{"formula": "K2GdP2S7", "sg": "C2", "xc": "r²SCAN+rVV10", "avg. spin mag. moment per Gd (own + induced) [Bohr magnetons]": 7}
{"formula": "ZrV3C", "sg": "Pnma", "xc": "DFT-r2SCAN", "reflectivity (450 nm) [%]": 52, "reflectivity (550 nm) [%]": 53, "reflectivity (633 nm) [%]": 54, "reflectivity (650 nm) [%]": 55}
{"formula": "CrAl8", "sg": "I4/mmm", "xc": "DFT-HSE06", "mean density of states in a window of roughly ±0.4 eV centred on EF [states/eV per atom]": 0.360, "spin polarization near the Fermi level [%]": 10.41, "max. atomic spin moment ms [Bohr magnetons]": 3.643}
{"formula": "SrSbO2I", "sg": "Cmcm", "xc": "r²SCAN shifted to the HSE06 gap", "optical absorption edge at 1 μm⁻¹ (direct transitions only) [eV]": 4.27, "computed onset energy in excess of the band gap Eg [eV]": 0.68, "optical absorption edge at 10 μm⁻¹ (direct transitions only) [eV]": 4.82, "direct absorption coefficient at 589 nm [per μm]": 0.00, "photovoltaic efficiency limit of a 0.5 μm film from direct optical transitions [%]": 0.0}
{"formula": "Mn2Pd3Ni", "sg": "C2/m", "case": "-0.8% uniaxial strain along [010]", "xc": "optPBE-vdW", "mean density of states in a window of roughly ±0.2 eV centred on EF [states/eV per atom]": 0.666, "spin polarization near the Fermi level [%]": -34.30, "max. atomic spin moment ms [Bohr magnetons]": 3.820}
{"formula": "Ba4CeMn3O12", "sg": "R-3m", "xc": "r²SCAN+U", "remark": "without LO-TO splitting", "highest optical phonon frequency at Γ [cm⁻¹]": 767}
{"formula": "titanium nitride bromide", "sg": "R-3m", "xc": "PET-OMat-S+D3(BJ) (machine-learned potential)", "cell volume per atom [Å³ per atom]": 16.0, "measured": "TiNBr (Pmmn): volume 18.26 Å³/atom (diffraction)"}
{"formula": "La3Au8In3", "sg": "Immm", "xc": "DFT-r2SCAN", "partial DOS of La 5d states at EF per eV and La atom": 0.87, "partial DOS of La 4f states at EF per eV and La atom": 0.12, "partial DOS of Au 5d states at EF per eV and Au atom": 0.074, "partial DOS of In 5s states at EF per eV and In atom": 0.056, "partial DOS of In 5p states at EF per eV and In atom": 0.56}